Computed values

According to r²SCAN+U, SrLaCrO4 [I4mm] has a crystallographic density Dx of 6.11 g/cc. At the r2SCAN level, (H3O)LiSO4 [P1] shows a maximum electromechanical coupling coefficient k_t² of 8.8 %, a maximum longitudinal piezoelectric constant e33 of 0.46 C/m2, a maximum effective transverse piezoelectric coefficient e31,f of 0.46 C/m2, a maximum energy harvesting figure of merit e31,f²/ε of 3.7 GPa and a highest piezoelectric coupling k² for thickness-shear vibration of 9.4 %. At the r2SCAN level, SrPd3H2 [R-3m] shows a ΔHf of -0.43 eV/atom. According to PBE, TaMoCo6 [P4/mmm] has a crystallographic density Dx of 11.08 g/cc, an avg. NN distance rNN of 2.531 Å, a unit cell dimension a of 3.615 Å, a c-axis lattice parameter of 7.234 Å and an average nearest-neighbor distance at the 12-coordinate Mo site of 2.533 Å. At the PBE level, Cd2SSe [R3m] shows a mean atomic volume of 27.9 Å^3/atom. According to PBEsol, SrCd3F8 [Pm-3m] (pressurized to 4 GPa) has a unit cell dimension a of 5.422 Å, a crystallographic density Dx of 6.008 g/cc, an avg. NN distance rNN of 2.335 Å, a shortest center-to-vertex distance in the F coordination polyhedron of 2.328 Å, a maximum first-shell F–neighbour separation r_max of 2.784 Å and a volumetric strain of -3.629 %. At the PBEsol level, KInSe2 [I4/mcm] (remark: without LO-TO splitting) shows a highest optical phonon frequency at Γ of 229 cm⁻¹. According to PBEsol, PdSiGe [I-4m2] has a lowest zone-center optical phonon frequency (negative if imaginary) of 126.4 cm⁻¹. At the HSE06 level, CrTaO4 [I41md] shows a calculated bandgap energy of 3.75 eV. In experiments on CrTaO4 (alloy, P42/mnm), the band gap is 2.82 eV (UV-vis diffuse reflectance). At the LDA level, MgNiZn [Imma] (pressurized to 9 GPa) shows a D(E) averaged from about 0.2 eV below to about 0.2 eV above EF of 0.405 states/eV per atom. According to r2SCAN, La2Ru2Al3 [I213] has a crystallographic density Dx of 6.12 g/cc, an energy above the convex hull of competing phases of 383 meV per atom, an energy of cohesion of 4.68 eV/atom and a DOS(EF) of 0.77 per eV per atom. At the PBE level, H-phase Ti2AlC (ε_biax = +0.75% in the (0001) plane) shows a mean atomic volume of 14.1 Å^3/atom. According to r2SCAN, CoAg8O [P4/nmm] has a calculated bandgap energy of 0.00 eV. According to MACE-MPA-0+D3(BJ) (machine-learned potential), a neutral Hg vacancy in HgZnS2 [P3m1] (pure-element reservoirs, 36-atom supercell) has a formation enthalpy of 1.55 eV. According to r2SCAN, Mn2SnSe4 [C2/m] has a largest local moment of 4.17 Bohr magnetons, a μ0M of 0.00 T and an energy of the lowest non-ferromagnetic order relative to the ferromagnetic state of -122 meV per magnetic atom. At the PBE level, MnFe3 [P63/mmc] shows a crystallographic density Dx of 8.67 g/cc, an energy above the convex hull of competing phases of 11 meV per atom, an energy of cohesion of 4.65 eV/atom and a DOS(EF) of 0.97 per eV per atom. According to PBEsol, monoclinic ZrO2 [P21/c] (at 6 GPa) (remark: doubtful) has an electron band mass of 1.46 m_0. According to r2SCAN, BaCd2 [Imma] has a mean atomic volume of 31.8 Å^3/atom. At the r2SCAN level, PbGe3Te4 [R3m] shows an electron band mass of 0.26 m_0. According to B3LYP, AlAs (ε_biax = -2% in the (111) plane) has a calculated direct gap Eg,dir of 3.529 eV. Measurements on unstrained AlAs (zincblende, F-43m) find a smallest direct gap of 2.95 eV (300 K). At the r²SCAN+U level, Na2MgMn4Cl13 [C2/m] shows a largest local moment of 4.42 Bohr magnetons, a μ0M of 0.47 T and an energy of the lowest non-ferromagnetic order relative to the ferromagnetic state of 11 meV per magnetic atom. At the PBEsol level, rutile-type RuO2 shows a mean atomic volume of 10.3 Å^3/atom. In the lab, RuO2 (P42/mnm) shows a volume of 10.46 Å³/atom (diffraction). According to PBE0, AlSb (pressurized to 2 GPa) has a calculated direct gap Eg,dir of 3.393 eV. In experiments on AlSb (F-43m) at ambient pressure, the smallest direct gap is 2.3 eV (300 K). According to PET-MAD-S 1.6+D3(BJ) (machine-learned potential), a sheet of 4H-SnS2 [P63mc] (4 layers) has a cleaving energy of 0.31 J/m^2.